First-principles data

r2SCAN+rVV10 run on Cs6Mg5RuBr18 [P-31m] finished: magnetic moment per atom = 0.00 μ_B/atom
SCAN run on MnTiCl6 [R-3] finished: magnetic moment per atom = 0.62 μ_B/atom
r²SCAN run on orthorhombic Sc₆C₂O [Pnnm] finished: magnetic moment per atom = 0.24 μ_B/atom
r²SCAN run on tetragonal TbFe₂Ge₂ [I4/mmm] (remark: 4f moments left out) finished: magnetic moment per atom = 1.06 μ_B/atom [experimental value: saturation moment per atom 1.7 μB (in a saturating field, along c, 2 K, SQUID magnetisation at 70 kOe)]